Calculated properties

formula & symmetry & case & theory & remark & result & measured \\
\hline
MnZnAl$_2$Sb$_2$Te$_2$ & R3m & - & r2SCAN+rVV10 & - & net magnetic moment μ 0.00 μB per atom & - \\
TiO$_2$(110) (P4$_2$/mnm) deposited on InGaO$_3$(0001) (P6$_3$/mmc) & - & - & r2SCAN+rVV10 & - & ideal work of separation 0.561 J m-2; minimum distance across the interface d$_{min}$ 1.86 angstrom; interfacial dipole energy 0.704 eV & - \\
Ca$_2$RhAgN & P4/mmm & - & r2SCAN & - & atomic volume 19.2 Å3/atom & - \\
NbW$_2$Mo$_8$ & C2/m & - & r2SCAN & - & total DOS at the Fermi energy calculated with SOC 0.45 per eV per atom & - \\
BaS$_4$O$_{13}$ & C2/c & holes in the valence band & r2SCAN + SOC & The holes are so heavy that they may hop rather than move in bands, which the calculation assumes & Seebeck coefficient α for a doping density of 1e+18/cm³ at 900 K 831 uV/K; Seebeck coefficient α for a doping density of 1e+19/cm³ at 900 K 633 uV/K; Seebeck coefficient α for a doping density of 1e+20/cm³ at 900 K 434 uV/K; Seebeck coefficient α for a doping density of 1e+21/cm³ at 900 K 233 uV/K & - \\
CaVAs$_2$O$_7$ & P2$_1$/c & - & r2SCAN+U & - & E(VB) − E(VB−1) in the spin channel of the valence-band maximum 0.00 eV & - \\
Rb3V(PO4)2 & P-3m1 & - & HSE06 & - & max. abs. magnetic moment per V atom (within atomic spheres) 1.58 Bohr magnetons & - \\
V$_2$MnFe & Fm-3m & - & r2SCAN & - & V local moment -1.86 Bohr magnetons; Mn local moment 2.89 Bohr magnetons; Fe local moment 2.70 Bohr magnetons & - \\
InGeSbO$_6$ & P4$_2$nm & 600 K & r2SCAN & - & phononic part of the thermal conductivity 8.7 W/(m K); k$_L$ (no isotope scattering) 8.7 W/(m K); phonon thermal conductivity for a grain size of 100 nm 6.3 W/(m K); phonon thermal diffusivity D$_{ph}$ 2.6 mm²/s; ρc_v 3.38 MJ/(m³ K); heat-capacity-weighted phonon–phonon linewidth in per cent of frequency 2.6 & - \\
MgFeAs2O7 & P21/c & - & r2SCAN+U & - & average Bader volume per Mg atom 4.9 Å³; average Bader volume per Fe atom 10.9 Å³; average Bader volume per As atom 7.4 Å³; average Bader volume per O atom 14.9 Å³ & - \\
M'-fergusonite holmium tantalate & - & 300 K & r2SCAN & - & phonon thermal conductivity along the a axis 7.7 W/(m K); lattice thermal conductivity κ$_l$ in the b direction 4.8 W/(m K); lattice thermal conductivity along the c axis 7.7 W/(m K) & HoTaO4 (C2/c): thermal conductivity = 3.7 W/(m K) (corrected for a porosity of 5.5%, at 25 °C, by laser flash, on a polycrystal) \\
MnTiSe4 & P2/m & - & r2SCAN+rVV10 & - & sliding energy barrier 1.99 meV/Å^2; barrier height for layer gliding (at the higher-barrier gap where there are two) 1.99 meV/Å^2 & - \\
YAG (YAG) & Ia-3d & - & HSE06 & - & calculated smallest valence-to-conduction band separation at the same k-point 6.26 eV; calculated band gap with SOC 6.24 eV & optical gap = 6.2 eV (garnet, approximate, ultraviolet absorption), band gap = 8.0 eV \\
Ba$_3$SrSb$_2$O$_9$ & P-1 & $\mathrm{K_{Ba}}$, 2i, frac. coords. 0.36 0.68 0.6, growth conditions minimizing the defect's E$_{form}$ & r2SCAN with HSE06 band edges & further charges may be stable & E$_{form}$ (E$_F$ at midgap) -0.22 eV & - \\
Si2N2O & Cmc21 & B on Si's site next to a vacancy of N & HSE06 & B_Si–v_N(+2) can rearrange into a lower defect; B_Si–v_N can rearrange into a lower defect & metastable charge-state transition level (2+/+) referenced to the VBM 1.34 eV; metastable charge-state transition level (2+/+) under the CBM 5.26 eV & - \\
RbCdGeAs$_2$ & P-1 & - & r2SCAN+rVV10 shifted to the HSE06 gap & - & n(589 nm) nearly ⊥ bc 3.43; n (λ = 589 nm, E at 35° to c) 3.88; refractive index n at 18° from [010] (λ = 589 nm) 4.26 & - \\
CrI3 & C2/m & at 600 K & r2SCAN+U+rVV10 & - & lattice thermal conductivity κ$_L$ of an individual 100 nm crystallite along the a axis 1.3 W/(m K); lattice thermal conductivity along the b axis within a single 100 nm grain 1.3 W/(m K); lattice contribution to the thermal conductivity along c within one grain of size 100 nm 0.37 W/(m K) & - \\
ScGe2SbSe2S3 & Cm & - & HSE06 & - & calculated E$_g$ 1.24 eV & - \\
CrMoN2 & P63/mmc & - & r2SCAN & - & K$_0$ 272 GPa & - \\
Sc$_4$C$_3$ & I-43d & $\mathrm{Cd_{Sc}}$, 1 in every 16 substituted & HSE06 & - & calculated maximum bandgap in the neighbourhood of the Fermi energy 1.026 eV; calculated electronic gap between occupied and empty levels 0.000 eV & - \\
C$_4$H$_{10}$CaN$_2$O$_{10}$ & C2/c & electron carriers & HSE06 + SOC & The electrons are so heavy that they may hop rather than move in bands, which the calculation assumes & Seebeck coefficient α for a doping density of 1e+18/cm³ at room temperature -693 uV/K; Seebeck coefficient α for a doping density of 1e+19/cm³ at room temperature -495 uV/K; Seebeck coefficient α for a doping density of 1e+20/cm³ at room temperature -297 uV/K; Seebeck coefficient α for a doping density of 1e+21/cm³ at room temperature -100 uV/K & - \\
YPO4·2H2O & C2/c & - & r2SCAN+rVV10 & - & B/G ratio 2.63; longitudinal wave velocity 6.21 km/s; speed of sound (transverse waves) 3.12 km/s; average elastic wave velocity v$_m$ 3.50 km/s; Θ$_D$ 492 K; minimum lattice thermal conductivity 1.5 W/(m K) & - \\
TiWIr$_6$ & P-6m2 & - & r2SCAN & - & reflectance at 450 nm 63 %; reflectance at 550 nm 59 %; reflectance at 633 nm 57 %; reflectance at 650 nm 57 % & - \\
MgTiNi$_2$Sb$_2$ & I-42d & 600 K & r2SCAN & - & lattice thermal conductivity κ$_L$ of an individual 100 nm crystallite along the a axis 3.8 W/(m K); lattice thermal conductivity along the b axis within a single 100 nm grain 3.8 W/(m K); lattice contribution to the thermal conductivity along c within one grain of size 100 nm 3.5 W/(m K) & - \\
P$_2$Te$_2$O$_9$ & Cc & - & r2SCAN & signs depend on the cell's orientation & linear electro-optic coefficient r$_{33}$ 4.15 pm/V; linear electro-optic coefficient r$_{51}$ -1.02 pm/V; linear electro-optic coefficient r$_{62}$ -0.98 pm/V; linear electro-optic coefficient r$_{31}$ -0.56 pm/V; linear electro-optic coefficient r$_{21}$ -0.43 pm/V; linear electro-optic coefficient r$_{23}$ -0.34 pm/V & - \\
Li$_8$Ba$_3$Sr$_3$Si$_4$N$_{12}$ & P2 & - & an estimate of Ce³⁺'s light (PBEsol ΔSCF and a learned potential's force constants, scaled to measurement) & - & estimated E$_{em}$ (Ce³⁺, 5d→4f) 2.00 eV & - \\
CrPt$_2$Al & P4/mmm & - & PET-OMat-S (machine-learned potential) & - & Voigt–Reuss–Hill shear modulus 77.74 GPa; Hill-averaged Young's modulus 201.8 GPa; maximum phonon frequency at Γ (simulation cell) 284.2 cm⁻¹; isotropic Poisson ratio (VRH) 0.298; longitudinal wave velocity of the polycrystalline aggregate 4.528 km/s; transverse sound velocity v$_t$ of the polycrystalline aggregate 2.429 km/s & - \\
Cu6AuGe & P-6m2 & - & r2SCAN & - & ρ × λ (worst axis) 13.6 ×10⁻¹⁶ Ω m² & - \\
Na$_3$Ca$_3$ReO$_8$ & R-3m & - & r2SCAN & - & Bader partial charge averaged over Na sites 0.87 e; Bader partial charge averaged over Ca sites 1.55 e; Bader partial charge averaged over Re sites 3.08 e; Bader partial charge averaged over O sites -1.29 e & - \\
MgAg$_3$Al & P2$_1$/c & - & r2SCAN & - & ΔE$_f$ -0.11 eV/atom & - \\
HfTi$_3$N$_4$Se$_2$ & Cm & - & r2SCAN & - & atomic volume 13.4 Å3/atom & - \\
Mg$_8$Ni$_2$Pd & C2/m & - & r2SCAN & - & atomic volume 17.5 Å3/atom & - \\